{"formula": "trigonal LaZrSbO6", "sg": "P312", "case": "at a temperature of 600 K", "xc": "r2SCAN", "cutoff frequency for 50% of the phonon heat transport [cm⁻¹]": 62, "cutoff frequency for 90% of the phonon heat transport [cm⁻¹]": 248}
{"formula": "monoclinic Au2CdSiSe2Te2", "sg": "C2", "xc": "PBEsol", "heat of formation [eV/atom]": -0.13}
{"formula": "Zr2CSe MAX phase", "sg": "P63/mmc", "xc": "r2SCAN", "remark": "metallic, and in good metals electrons carry most of the heat", "bulk-to-shear modulus ratio": 1.44, "longitudinal wave velocity [km s⁻¹]": 6.67, "shear sound velocity [km s⁻¹]": 4.00, "Debye velocity [km s⁻¹]": 4.43, "ΘD [K]": 518, "minimum phonon thermal conductivity [W/mK]": 1.3}
{"formula": "triclinic Cd(H2PO3)2·H2O", "sg": "P-1", "xc": "r2SCAN+rVV10", "V/N [A^3/atom]": 10.1, "measured": "volume = 10.47 Å³/atom (diffraction)"}
{"formula": "4H-carborundum", "sg": "P63mc", "xc": "GFN1-xTB (tight binding)", "calculated largest energy gap near the Fermi level [eV]": 2.435, "calculated electronic gap between occupied and empty levels [eV]": 2.435, "measured": "band gap = 3.26 eV (4H, 300 K)"}
{"formula": "rhombohedral Ta2W3Mn", "sg": "R-3m", "xc": "r2SCAN", "magnetic moment [μB/atom]": 0.45}
{"formula": "monoclinic Tl3LaPu2Se6", "sg": "C2/m", "xc": "r2SCAN+rVV10", "magnetic moment [μB/atom]": 0.00}
{"formula": "antifluorite diberyllium carbide", "xc": "rVV10", "heat of formation [eV/atom]": -0.19, "measured": "formation enthalpy = -28 kcal/mol (298 K)"}
{"formula": "Si-Y-Ca-O-N glass (cation ratio Si:Y:Ca = 64:31:5, N/(N+O) = 0.58)", "xc": "r2SCAN+rVV10", "remark": "a learned potential made the glass", "gravimetric density [g/cm³]": 3.714, "E [GPa]": 141, "average cation CN": 4.83, "average bond length d_avg [Å]": 2.031, "formation energy per atom [eV/atom]": -2.14}
{"formula": "TaNb2WS8", "sg": "Pmm2", "case": "Sb substituting for S (next to 1 Nb and 2 Ta), 1 in 16", "xc": "HISS+SOC", "DOS near EF (about ±0.4 eV) [states/eV per atom]": 0.313}
{"formula": "1L-ZrS2/1L-WSSe", "xc": "r2SCAN+rVV10 with HSE06 band edges", "remark": "this method failed a lab check: barrier for holes", "VBO (WSSe − ZrS2) [eV]": 1.71}
{"formula": "hexagonal AlS (aluminium monosulfide)", "sg": "P63/mmc", "case": "external pressure of 3 GPa", "xc": "PET-OMAD-S+D3(BJ) (machine-learned potential)", "lowest optical-branch frequency at the BZ center (negative for an imaginary mode) [cm⁻¹]": 57.27}
{"formula": "orthorhombic Mg3ZnO4", "sg": "Pmmm", "case": "point defect F_O, Wyckoff position 2s (0.5, 0, 0.24), growth conditions most favorable for the defect", "xc": "r2SCAN with HSE06 band edges", "remark": "further charges may be stable", "formation energy for EF in the middle of the band gap [eV]": 0.33}
{"formula": "rock-salt thorium(IV) carbide", "sg": "Fm-3m", "xc": "PBEsol + SOC", "Tc (μ* = 0.10) [K]": 18, "Tc (μ* = 0.16) [K]": 11}
{"formula": "cubic PdCu2Au", "sg": "Fm-3m", "xc": "r2SCAN", "g(EF) [per eV per atom]": 0.28}
{"formula": "FeNbF6", "sg": "Fm-3m", "case": "+1% biaxial strain in the (001) plane", "xc": "PBEsol", "volumetric mass density [g/cm³]": 3.370, "mean nearest-neighbour (NN) spacing [Å]": 1.975, "minimum first-shell distance around Fe [Å]": 2.013, "maximum distance from Fe to its first-shell neighbors [Å]": 2.062, "out-of-plane strain normal to (001) [%]": -0.378}
{"formula": "cubic TiRhPtCu", "sg": "F-43m", "xc": "r2SCAN", "imaginary part of the interband dielectric function at 0.5 eV": 55, "imaginary part of the interband dielectric function at 0.75 eV": 60, "imaginary part of the interband dielectric function at 1 eV": 60, "imaginary part of the interband dielectric function at 1.25 eV": 42, "imaginary part of the interband dielectric function at 1.5 eV": 25, "imaginary part of the interband dielectric function at 2 eV": 19}
{"formula": "trigonal CrSnAsO6", "sg": "P-31c", "xc": "r2SCAN+U", "modulus of elasticity in shear [GPa]": 127, "E [GPa]": 320}
{"formula": "tetragonal Ti4RuFe3", "sg": "I4/mmm", "case": "I4/mmm atomic arrangement with 42% mixed pairs", "xc": "r2SCAN", "volumetric mass density [g/cm³]": 7.237, "mean nearest-neighbour (NN) spacing [Å]": 2.571, "a [Å]": 4.209, "c-axis lattice parameter [Å]": 23.84}
{"formula": "cubic TbPt4In", "sg": "F-43m", "xc": "r2SCAN", "average Bader volume per Tb atom [Å³]": 15.5, "average Bader volume per Pt atom [Å³]": 19.0, "average Bader volume per In atom [Å³]": 17.8}
{"formula": "LaxBi1−xYO3 (x = 0.5)/BaZrxSn1−xO3 (x = 0.25), pseudomorphic on BaZr0.25Sn0.75O3(001)", "xc": "a dielectric-dependent hybrid + SOC", "remark": "this method failed a lab check: barrier for electrons", "CBO (BaZr0.25Sn0.75O3 − La0.5Bi0.5YO3) [eV]": -1.022}
{"formula": "MgCd2Se2Te", "sg": "Imm2", "xc": "PBEsol", "lowest optical-branch frequency at the BZ center (negative for an imaginary mode) [cm⁻¹]": 41.68, "lattice thermal conductivity at room temperature, averaged over x, y and z [W/mK]": 4.560, "directionally averaged lattice thermal conductivity at room temperature without isotope scattering [W/mK]": 4.654}
{"formula": "BaF2(110) on top of BaSe(100)", "xc": "r2SCAN+rVV10", "ideal work of separation [J/m²]": 0.389, "shortest nearest-neighbor distance across the interface [Å]": 2.79, "interface dipole potential step ΔV [eV]": -1.10}
{"formula": "rhombohedral Ti6Cr7", "sg": "R-3m", "xc": "r2SCAN", "bare plasma frequency ωpl [eV]": 2.61, "vF,rms [×10⁵ m/s]": 2.12, "ρ·λ [×10⁻¹⁶ Ω m²]": 17.5, "lowest free-carrier plasma energy [eV]": 2.00, "largest intraband plasma frequency [eV]": 2.87, "ρ × λ (best axis) [×10⁻¹⁶ Ω m²]": 15.3}
{"formula": "HfZrLaOx glass (Hf:Zr:La = 58:23:19)", "xc": "r2SCAN+rVV10", "remark": "a learned potential made the glass", "Cahill minimum lattice thermal conductivity at room temperature [W/mK]": 0.87, "high-temperature amorphous limit of thermal conductivity (Cahill–Pohl) [W/mK]": 0.96, "longitudinal elastic wave speed [km s⁻¹]": 4.75, "shear wave velocity [km s⁻¹]": 2.46}
{"formula": "rhombohedral La2AlInO6", "sg": "R-3", "xc": "QSGW", "energy at which optical absorption first reaches 10 per micrometre [eV]": 7.441, "power reflection coefficient at 589 nm [%]": 10.31, "index of refraction at 589 nm": 1.946, "Im(ñ) at 589 nm": 0.000, "index of refraction at 193 nm": 2.306, "Im(ñ) at 193 nm": 0.000}
{"formula": "Na2Cr2TiS6", "sg": "C2/m", "case": "at 600 K", "xc": "r2SCAN", "median group speed of heat-carrying modes in the direction of poorest heat conduction [km s⁻¹]": 1.6, "median relaxation time τ of the heat carriers in the most thermally resistive direction [ps]": 2.6}
{"formula": "Ba2Sr3CaTe6", "sg": "C2/m", "xc": "r2SCAN+rVV10", "elastic modulus c46 [GPa]": -5.1}
{"formula": "V3Cu", "sg": "Cmmm", "xc": "r2SCAN", "superconducting gap Δ [meV]": 0.66, "relative spread of SC gap values [%]": 55, "λL [nm]": 48, "coherence length in the superconducting state [nm]": 78, "phonon-enhanced Sommerfeld coefficient [mJ/(K² mol of formula units)]": 13, "DOS at EF summed over both spin channels [per eV per atom]": 0.87}
{"formula": "wurtzite aluminium nitride", "sg": "P63mc", "case": "Zn_Al–Zr_Al pair", "xc": "HSE06", "remark": "shallow levels aren't counted", "maximum stable defect charge q [e]": 1, "most negative thermodynamically stable charge state [e]": -1}
{"formula": "tetragonal NiFeGaO4", "sg": "P4122", "xc": "r2SCAN+U shifted to the HSE06 gap", "direct optical absorption onset E_onset at 1 μm⁻¹ [eV]": 3.34, "calculated optical absorption onset relative to Eg [eV]": 0.20, "direct optical absorption onset E_onset at 10 μm⁻¹ [eV]": 4.40, "direct optical absorption coefficient α at λ = 589 nm [per μm]": 0.00, "maximum theoretical PV efficiency for a 0.5-micrometer-thick absorber (direct absorption only) [%]": 1.9}
{"formula": "C8H10Br2CdN6O2", "sg": "P-1", "xc": "r2SCAN+rVV10 shifted to the HSE06 gap", "zero-frequency electronic refractive index": 1.80, "high-frequency dielectric constant ε∞": 3.23, "index of refraction at 589 nm": 1.84, "zero-frequency electronic birefringence Δn(0)": 0.229, "birefringence Δn at 589 nm": 0.255, "Abbe number (νd)": 25}